DFT results

Within AFQMC on the volume (with the RPA's size correction), perovskite KZnF3 (space group Pm-3m, #221) is found to have a bulk modulus K calculated with AFQMC of 75.7 GPa, an AFQMC equilibrium volume of 13.31 Å^3/atom and a relative AFQMC correction to the equilibrium volume of 0.5 %. As measured, KZnF3 (Pm-3m) has a bulk modulus of 79.97 GPa (cubic perovskite, 295 K, adiabatic, from single-crystal elastic constants, ultrasonic pulse) and a volume of 13.29 Å³/atom (diffraction).

Within AFQMC on the volume (with the RPA's size correction), Ba2ZnWO6 (space group Fm-3m, #225) is found to have a bulk modulus K calculated with AFQMC of 160.1 GPa, an AFQMC equilibrium volume of 13.33 Å^3/atom and a relative AFQMC correction to the equilibrium volume of -0.7 %. In experiments on it, the volume is 13.37 Å³/atom (diffraction).